The measured first ionization energy of potassium (K) is 4.34 eV. The measured first ionization energy of thallium (Tl) is 6.11 eV.